Calculated properties

DFT-r2SCAN predicts that hexagonal Ga2P3O9F3 in No. 176 has a vibrational Helmholtz energy A_vib at 50 K of 92 meV atom⁻¹, a vibrational Helmholtz energy A_vib at 100 K of 90 meV atom⁻¹, a vibrational Helmholtz energy A_vib at 200 K of 82 meV atom⁻¹, a vibrational Helmholtz energy A_vib at 298 K of 67 meV atom⁻¹, a vibrational Helmholtz energy A_vib at 600 K of -9 meV atom⁻¹ and a vibrational Helmholtz energy A_vib at 1000 K of -160 meV atom⁻¹. DFT-r2SCAN predicts that monoclinic sodium cerium cadmium oxide (Na2CeCdO4) in No. 10 has an energy above the ground-state hull of 21 meV atom⁻¹, a cohesive energy per atom of 4.62 eV per atom and a theoretical density of 5.45 g/cm3. r2SCAN+U predicts that orthorhombic iron palladium platinum oxide (FePdPt2O6) in No. 65 has a Néel transition temperature of 10 K, a magnetic transition temperature from mean-field theory (MFT) of 18 K, a paramagnetic Curie temperature θp of -20 K, a magnon bandwidth of 2.7 meV, a highest magnon speed of 1.1 km s⁻¹ and a minimum spin-wave velocity of 0.48 km s⁻¹. AM05 predicts that a neutral Al vacancy in monoclinic yttrium scandium aluminum nitride (YSc3Al2N6) in No. 10 (24-site supercell) (remark: doubtful: the moment doesn't fit the electron count, so bands are partly filled on this k-mesh) has a total spin magnetic moment of the cell of 1.751 Bohr magnetons and a maximum spin magnetic moment on a single atom of 0.317 Bohr magnetons. Boltzmann equation in r2SCAN gives monoclinic ZnGeAsP in No. 9 (temperature: 300) a Tr(κL)/3 (r2SCAN, T = 300 K) of 22.0 W/(m·K), a lattice thermal conductivity along the least conductive direction at 300 K (BTE, r2SCAN) of 20.77 W/(m·K), an anisotropy factor κ_lat(max)/κ_lat(min) at T = 300 K from the BTE with the r2SCAN meta-GGA of 1.13, a mean relative spectral width of the phonon modes at 300 K from Boltzmann transport theory at the r²SCAN level of 0.71 % and a proportion of κL due to wave-like phonon tunnelling at 300 K (Boltzmann equation, r2SCAN) of 0.36 %. r2SCAN with HSE06 band edges predicts that Mg vacancy in Na2Mg2NiH6 in Pnma (remark: further charges may be stable) has a ZPL energy for hole capture by the -2 charge state of 1.37 eV, a structural relaxation energy after a defect of charge -2 captures a hole of 0.44 eV and an Eem (radiative h⁺ capture, initial charge -2) of 0.93 eV. r2SCAN+rVV10 gives triclinic sodium copper protactinium chloride (NaCu2PaCl8) in No. 2 an energy above the ground-state hull of 32 meV atom⁻¹, a cohesive energy per atom of 3.87 eV per atom, a theoretical density of 3.64 g/cm3 and a SOC-corrected formation energy of -1.643 eV per atom. DFT-r2SCAN predicts that monoclinic Cu5Ge2S7 in No. 5 has a second-order elastic constant C46 of -0.7 GPa. r2SCAN+rVV10 predicts that copper(110) [Fm-3m] on aluminum titanate (010) [Cmcm] has a shortest interfacial contact distance of 1.93 Å and an interface dipole Δ of -0.26 eV. DFT-r2SCAN gives tetragonal intermetallic Mn3CoAl4 in No. 123 a formation energy of -0.4 eV per atom. DFT-r2SCAN gives the rhombohedral Li2YScSe2S2(0001) surface in No. 166 (remark: may be polar) a surface energy of 1.1 J/m2. r2SCAN+rVV10 gives tetragonal strontium lanthanum bismuth nitride (Sr2La4Bi3N2) in No. 139 a per-atom electron population of the occupied Bi(6p) states of 4.1, a Bi 6p-band center vs. EF (occupied states) of -2.11 eV, a per-atom electron population of the occupied N(2p) states of 4.0 and a N 2p-band center vs. EF (occupied states) of -2.53 eV. DFT-r2SCAN gives tetragonal intermetallic VPd12Sn3 in No. 123 a D(EF) with spin-orbit interaction of 0.26 per eV per atom. r2SCAN+rVV10 gives tetragonal thallium selenoiodide in No. 128 an average volume of thallium atoms by Bader partitioning of 32.6 Å³, an average volume of selenium atoms by Bader partitioning of 30.3 Å³ and an average volume of iodine atoms by Bader partitioning of 44.5 Å³. DFT-r2SCAN gives trigonal nickel iridium fluoride (NiIr2F9) in No. 150 a magnitude of the Ni spin magnetic moment with spin-orbit coupling of 1.71 Bohr magnetons, a magnitude of the Ir spin magnetic moment with spin-orbit coupling of 0.01 Bohr magnetons and a net μ_spin (SOC) of 1.98 μB per formula unit. DFT-r2SCAN gives orthorhombic intermetallic AgIn2 in No. 65 a theoretical bandgap energy of 0.0 eV. Measurements on AgIn2 (C16, I4/mcm) find a band gap of 0 eV (a metal, no gap). DFT-r2SCAN gives Ruddlesden-Popper NaYTiO4 in No. 57 a Na-site Vzz of -0.46 ×10²¹ V/m², an EFG asymmetry parameter η at the Na site of 0.34, a Na quadrupolar coupling magnitude of 1.16 MHz, a max. NQR freq. (Na) of 0.589 MHz, an Y-site Vzz of 8.97 ×10²¹ V/m² and an EFG asymmetry parameter η at the Y site of 0.86. DFT-r2SCAN predicts that LiNiH3 in Pm-3m has an interband part of Im ε(ω) at a photon energy of 3 eV of 1.7 and an interband part of Im ε(ω) at a photon energy of 5 eV of 1.3. DFT-r2SCAN gives tetragonal intermetallic Sc3Co2Ga in No. 123 a minimum Sc–Co interatomic distance of 2.70 Å and a minimum Sc–Ga interatomic distance of 2.89 Å. r2SCAN+rVV10 with HSE06 band edges gives Se-site N in monoclinic barium diselenide in No. 15 a charge-state transition level (+/0) referenced to the VBM of 0.66 eV, a charge-state transition level (+/0) under the CBM of 0.98 eV, a charge-state transition level (0/-) referenced to the VBM of 1.14 eV and a charge-state transition level (0/-) under the CBM of 0.50 eV. r2SCAN+U gives Cr4Si2O7Cl2 in Pc a formation energy of -2.3 eV per atom. DFT-r2SCAN predicts that orthorhombic Sr10Si10O in No. 71 has a resistivity at 300 K with current parallel to a of 200 micro-ohm cm, a b-axis resistivity at 300 K of 600 micro-ohm cm and a resistivity parallel to c at 300 K of 990 micro-ohm cm. r2SCAN+U predicts that HgV4O10 in C2/m has a shear modulus μ of 33.4 GPa, a modulus of elasticity of 86.2 GPa, a Poisson ratio of 0.29, a theoretical density of 4.79 g/cm3, a modulus of hydrostatic compression of 50.0 GPa and an elastic anisotropy index Aᵁ of 2.4. DFT-PBEsol predicts that Hf2ZrCo in Cmc21 (-2.4% uniaxial strain along [100]) has a theoretical bandgap energy of 0.0 eV. r2SCAN+rVV10 with HSE06 band edges predicts that HfS3 on In2Se3-oct has a CBO (HfS3 − In2Se3-oct) of 0.733 eV. DFT-r2SCAN gives SrNi2Al9 in P6/mmm a theoretical density of 3.550 g/cm3, a mean nearest-neighbor separation of 2.514 Å, an a-axis lattice constant of 7.863 Å, a unit cell dimension c of 3.913 Å and an average nearest-neighbor distance at the 9-coordinate Ni site of 2.458 Å. DFT-r2SCAN gives A15 trichromium silicide a formation energy of -0.2 eV per atom. Measurements on it find a formation enthalpy of -138.1 kJ/mol. DFT-HSE06 predicts that HfAlC2 in P4/mmm (+1.2% uniaxial strain along [001]) (remark: without LO-TO splitting) has a highest phonon wavenumber at q = 0 (without LO–TO splitting) of 633 cm⁻¹. DFT-HSE06 gives cubic indium aluminum phosphide (In3AlP4) in No. 215 an electronic part of the relative permittivity (εel) of 8.54, an optical index n of 2.92, a double refraction of 0.000, a below-gap reflectance of 0.240 and an electronic polarizability of 33.2 Å³ per formula unit. rVV10 gives C6H11NO5 in P1 (at 1 GPa) a mean atomic volume of 8 Å³ per atom. As measured, C6H11NO5 (P1) at ambient pressure has a volume of 8.15 Å³/atom (150 K, diffraction). DFT-r2SCAN gives Gd2MnCo2 in Immm a formation energy of -0.1 eV per atom. DFT-HSE06 predicts that tetragonal Cs2MnF2Br4 in No. 139 has a theoretical bandgap energy of 0.9 eV.